First-principles data

At the GW (G₀W₀@PBEsol) level, alpha-NaFeO2-type potassium bismuth disulfide (at the lattice parameters of TlBiS2) shows a calculated energy band gap of 2.2 eV. Measurements on unstrained KBiS2 (R-3m) find a band gap of 1.55 eV (powder, diffuse reflectance).
According to HSE06@PBE, CaC2 (I4/mmm) (+0.8% biaxial strain in the (100) plane) has a calculated energy band gap of 2.4 eV.
At the DD-RSH-CAM level, magnesium thioaluminate (MgAl2S4) (I-4) shows a calculated energy band gap of 5.4 eV. Experiment gives MgAl2S4 (Pnma) a band gap of 4.33 eV (single crystal, 13 K, optical absorption).
According to PBE0@PBE, beta-trilithium antimonide (at 1.5 GPa) has a calculated energy band gap of 1.8 eV. Measurements on Li3Sb (β, Fm-3m) at ambient pressure find a band gap of 1.25 eV.